compound & method & volume of the unit cell [Å³] \\
\hline
Mn(ReO4)2 (trigonal, P-3m1, Z = 1) & experiment & 181.2 \\
Ti2Be17 (Nb2Be17 type, R-3m, hexagonal axes, Z = 3) & experiment & 500.6 \\
Mn2P (C22 type, P-62m, Z = 3) & experiment & 111.1 \\
TiGeIr (Pnma, 12 atoms per cell, polycrystal, 295 K, powder XRD) & experiment & 182 \\
TaS2 (α, CdI2 type (C6), P-3m1, Z = 1, X-ray diffraction) & experiment & 56.82 \\
H3C3S2N2 (C2/c, Z = 8, 293 K, diffraction) & experiment & 1072 \\
K2ZnF4 (I4/mmm, 14 atoms per cell, diffraction) & experiment & 215.9 \\
CdPd(CN)6 (cubic Prussian blue analog, Fm-3m, Z = 4) & experiment & 1299 \\